Simulation summary

We ran r2SCAN and r2SCAN+rVV10 on Ga2MgTe3Se (space group P1) and found that its ε_inf is 7.33, its lattice contribution to the static dielectric constant is 2.67, its real part of the refractive index is 2.71, its birefringence Δn is 0.112, its sub-bandgap reflectance is 0.212 and its electronic contribution to the polarizability is 34.2 Å³ per formula unit.
We ran DFT-r2SCAN on Li4SrN2 (space group I41/amd) and found that its ε_inf is 5.58, its lattice contribution to the static dielectric constant is 6.19, its real part of the refractive index is 2.36, its birefringence Δn is 0.124, its sub-bandgap reflectance is 0.164 and its electronic contribution to the polarizability is 14.0 Å³ per formula unit.
When MgZn3O4 (space group Cm) is calculated with DFT-HSE06, the ε_inf is 3.47, the real part of the refractive index is 1.86, the birefringence Δn is 0.016, the sub-bandgap reflectance is 0.091 and the electronic contribution to the polarizability is 10.2 Å³ per formula unit.
We ran DFT-HSE06 on MoFeSr4O8 (space group C2/m) and found that its ε_inf is 4.43, its real part of the refractive index is 2.11, its birefringence Δn is 0.099, its sub-bandgap reflectance is 0.127 and its electronic contribution to the polarizability is 24.9 Å³ per formula unit.
We ran DFT-HSE06 on AgTmP2Se6 (space group P-31c) and found that its ε_inf is 6.49, its real part of the refractive index is 2.55, its birefringence Δn is 0.418, its sub-bandgap reflectance is 0.190 and its electronic contribution to the polarizability is 38.7 Å³ per formula unit.
We ran DFT-HSE06 on zinc hexafluoroantimonate (space group P-1) and found that its ε_inf is 2.16, its real part of the refractive index is 1.47, its birefringence Δn is 0.003, its sub-bandgap reflectance is 0.036 and its electronic contribution to the polarizability is 12.8 Å³ per formula unit.
We ran DFT-HSE06 on PbSO3 (space group P21/m) and found that its ε_inf is 3.96, its real part of the refractive index is 1.99, its birefringence Δn is 0.038, its sub-bandgap reflectance is 0.110 and its electronic contribution to the polarizability is 8.74 Å³ per formula unit. Measurements on PbSO3 (P21/m) find a refractive index of 2.052 (at 589 nm, immersion liquids).
When Y4GeO8 (space group Pnma) is calculated with DFT-HSE06, the ε_inf is 3.58, the real part of the refractive index is 1.89, the birefringence Δn is 0.058, the sub-bandgap reflectance is 0.095 and the electronic contribution to the polarizability is 19.4 Å³ per formula unit. Measurements on Y4GeO8 (phase not stated) find a refractive index of 1.887.
When MnSO4·5H2O (space group P-1) is calculated with DFT-HSE06, the ε_inf is 2.30, the real part of the refractive index is 1.52, the birefringence Δn is 0.020, the sub-bandgap reflectance is 0.042 and the electronic contribution to the polarizability is 13.1 Å³ per formula unit. In experiments on it, the refractive index is 1.508 (triclinic, at 589 nm, anisotropic crystal).
We ran DFT-HSE06 on AlCo4CuSe8 (space group F-43m) and found that its ε_inf is 11.5, its real part of the refractive index is 3.39, its birefringence Δn is 0.000, its sub-bandgap reflectance is 0.297 and its electronic contribution to the polarizability is 47.5 Å³ per formula unit.
When germanium oxide (space group Cc) is calculated with DFT-HSE06, the ε_inf is 2.52, the real part of the refractive index is 1.59, the birefringence Δn is 0.008, the sub-bandgap reflectance is 0.051 and the electronic contribution to the polarizability is 3.88 Å³ per formula unit. When GeO2 (P42/mnm) is measured, the electronic permittivity is 4.4 (along c). When GeO2 (amorphous) is measured, the refractive index is 1.607 (at 589 nm). When GeO2 (hexagonal, P3121) is measured, the size of the birefringence is 0.04.
We ran B3LYP on AlAg2BO4 (space group I-4) and found that its ε_inf is 3.82, its min. optical phonon freq. (Γ point) is 83 cm-1 and its highest Γ-point phonon frequency including LO–TO splitting is 977 cm-1.
When Nd3SbO7 (space group Cmcm) is calculated with DFT-HSE06, the ε_inf is 3.93, the real part of the refractive index is 1.98, the birefringence Δn is 0.024, the sub-bandgap reflectance is 0.109 and the electronic contribution to the polarizability is 18.7 Å³ per formula unit.
We ran DFT-HSE06 on Au2SrGeS4 (space group I222) and found that its ε_inf is 5.88, its real part of the refractive index is 2.42, its birefringence Δn is 0.270, its sub-bandgap reflectance is 0.173 and its electronic contribution to the polarizability is 27.9 Å³ per formula unit.
We ran DFT-HSE06 on Zn2TeSe (space group P3m1) and found that its ε_inf is 6.65, its real part of the refractive index is 2.58, its birefringence Δn is 0.030, its sub-bandgap reflectance is 0.195 and its electronic contribution to the polarizability is 15.8 Å³ per formula unit.
We ran DFT-r2SCAN on monoclinic strontium monoaluminate and found that its ε_inf is 2.75, its lattice contribution to the static dielectric constant is 6.08, its real part of the refractive index is 1.66, its birefringence Δn is 0.010, its sub-bandgap reflectance is 0.062 and its electronic contribution to the polarizability is 8.44 Å³ per formula unit. In the lab, SrAl2O4 (P21) shows a refractive index of 1.663 (at 589 nm, greatest principal value).